At the r²SCAN+U+rVV10 level, Cr2 O7 Si2 (C2/m) shows a maximum atomic magnetic moment μ_max of 2.45 μ_B, a magnetization of 0.00 T and a min(E_non-FM) − EFM of -3.6 meV per magnetic atom.
At the DFT (r2SCAN) level, SrHgF5 (C2/c) shows an absolute local spin moment on Hg including SOC of 0.33 μ_B and an absolute local spin moment on F including SOC of 0.12 μ_B.
At the r²SCAN+rVV10 level, P63/m PrBr3(10-10) on P63/mmc MoSe2(0001) shows a work of separation of 0.183 J/m2, a shortest nearest-neighbor distance across the interface of 3.57 angstrom and a potential step due to the interface dipole of -0.0674 eV.
According to DFT (r2SCAN), tungsten ruthenium boride (W2RuB2) (P4/mnc) has a principal EFG component Vzz at the W site of -7.84 ×10²¹ V/m², an asymmetry parameter of the electric field gradient at W of 0.43, a principal EFG component Vzz at the Ru site of -0.31 ×10²¹ V/m², an asymmetry parameter of the electric field gradient at Ru of 0.00, a magnitude of the Ru quadrupole coupling constant of 3.45 MHz and a max. NQR freq. (Ru) of 1.03 MHz.
According to DFT (r2SCAN), hafnium zirconium carbide (HfZrC) (Imma) has a formation energy per atom of -0.76 eV per atom.
At the DFT (r2SCAN) level, BaMoO4 (barium molybdate(VI)) (P21/m) (remark: doubtful) shows a conduction-band effective mass of 3.47 m₀.
At the DFT (r2SCAN) level, intermetallic LaNiZn (C2/m) shows a real permittivity ε′ at 633 nm of -2.8 and an imaginary part of the dielectric function at 633 nm of 20.
According to r²SCAN+rVV10 shifted to the HSE06 gap, potassium strontium uranium selenide (K2SrUSe4) (P2/m) has a static refractive index n(0) of 2.10, an electronic part of the relative permittivity (εel) of 4.42, an index of refraction at 589 nm of 2.20, an optical birefringence (λ → ∞) of 0.138, a birefringence at 589 nm of 0.192 and a direct absorption onset at α = 1 μm⁻¹ of 2.79 eV.
According to r²SCAN+rVV10, R-3m CuRhO2(01-12)/C2/m Ga2O3(100) has a work of separation of 2.07 J/m2, a shortest nearest-neighbor distance across the interface of 1.95 angstrom and a potential step due to the interface dipole of 0.106 eV.
According to DFT (r2SCAN), erbium copper silicide (ErCuSi) (P63/mmc) has a principal EFG component Vzz at the Cu site of 7.14 ×10²¹ V/m², an asymmetry parameter of the electric field gradient at Cu of 0.00, a magnitude of the Cu quadrupole coupling constant of 38.0 MHz, a max. NQR freq. (Cu) of 19.0 MHz, a principal EFG component Vzz at the Si site of 0.48 ×10²¹ V/m² and an asymmetry parameter of the electric field gradient at Si of 0.00.
At the r²SCANh level, V2O5 (divanadium pentoxide) (P21/c) (remark: without LO-TO splitting) shows a highest phonon wavenumber at q = 0 (without LO–TO splitting) of 1117 1/cm. As measured, V2O5 (layered V2O5 (PDF 41-1426), Pmmn) has a highest zone-centre phonon of 996 cm⁻¹ (powder, operando Raman spectroscopy).
According to DFT-PBEsol, Y4Pt2BrCl (P4/mmm) has a ρ_calc of 7.90 g/cm^3, a decomposition energy (negative if stable) of 265 meV per atom and a DOS at EF of 0.76 per eV per atom.
At the DFT (r2SCAN) level, BaPr2FeS5 (I4/mcm) shows a principal EFG component Vzz at the Ba site of -3.95 ×10²¹ V/m², an asymmetry parameter of the electric field gradient at Ba of 0.00, a magnitude of the Ba quadrupole coupling constant of 22.5 MHz, a max. NQR freq. (Ba) of 11.3 MHz, a principal EFG component Vzz at the Fe site of -4.22 ×10²¹ V/m² and an asymmetry parameter of the electric field gradient at Fe of 0.00.
At the DFT (r2SCAN) level, intermetallic NbRhPdAu (I-4m2) shows a PDOS(EF) of niobium 4d orbitals per eV per atom of Nb of 0.70, a PDOS(EF) of rhodium 4d orbitals per eV per atom of Rh of 0.37, a PDOS(EF) of palladium 4d orbitals per eV per atom of Pd of 0.18 and a PDOS(EF) of gold 5d orbitals per eV per atom of Au of 0.10.
According to DFT (r2SCAN), thiospinel iron diindium tetrasulfide has a principal EFG component Vzz at the S site of 2.08 ×10²¹ V/m², an asymmetry parameter of the electric field gradient at S of 0.12, a magnitude of the S quadrupole coupling constant of 3.50 MHz and a max. NQR freq. (S) of 1.75 MHz.
At the r²SCAN+rVV10 level, 1L-HfS3/1L-GeH (remark: unreliable, as it has next to no gap) shows an interlayer binding energy of 10.00 meV Å⁻², an interlayer distance d of 2.598 angstrom and an interface dipole barrier of -0.04 eV.
According to hybrid DFT (HSE06), a platinum substitutional on lanthanum in hexagonal lanthanum sesquioxide has a (3−/−) level relative to the valence band maximum of 3.35 eV and a (3−/−) level's depth below the conduction band minimum of 1.93 eV.
At the DFT (r2SCAN) level, the crystalline W3Ag/amorphous HfO2 interface, interfacial oxygen 7 nm⁻² (remark: a learned potential made the glass) shows a work function of the separated electrode of 5.534 eV and a W_sep (unrelaxed) of 2.633 J/m2.
According to r²SCAN+U+rVV10, Cl2 F2 Ni1 Tl2 (C2/m) has a hole density-of-states effective mass of 3.3 m₀, an effective DOS Nv (T = 300 K) of 1.5e+20 cm⁻³ and a valence-band separation Ev1 − Ev2 within the VBM spin channel of 0.04 eV.
According to DFT (r2SCAN), the (11-20) surface plane of indium niobium oxide (InNbO3) (R3m) has a surface energy γ of 0.31 J/m2.
According to PBEsol+DMFT at 600 K with a fixed double counting, lithium cobalt oxide (LiCo2O4) (C2/c) (double counting: fixed, bands: pbesol, kelvin: 600) has a magnetic-ion character at the poorer band edge in DMFT, set to 0 if gapless or if a wide band determines the gap of 0.00 %.
At the r²SCAN with HSE06 band edges level, Be on Si's site in Cu2BeSiS4 (I-42m) (in the growth that favours it most) shows an E_f(q = -2, EF = E_VBM) of 3.31 eV.
According to r²SCAN+rVV10, Ga2GeCl8 (C2/m) has an average Ga Bader charge of 1.64 e, an average Ge Bader charge of 1.20 e and an average Cl Bader charge of -0.56 e.
At the hybrid DFT (HSE06) level, a missing sulfur atom in Au1 La1 S1 Se2 Sr1 (Cmcm) (remark: further charges may be stable) shows a (0/2+) level relative to the valence band maximum of 0.56 eV, a (0/2+) level's depth below the conduction band minimum of 1.53 eV, a (2−/0) level relative to the valence band maximum of 2.01 eV and a (2−/0) level's depth below the conduction band minimum of 0.08 eV.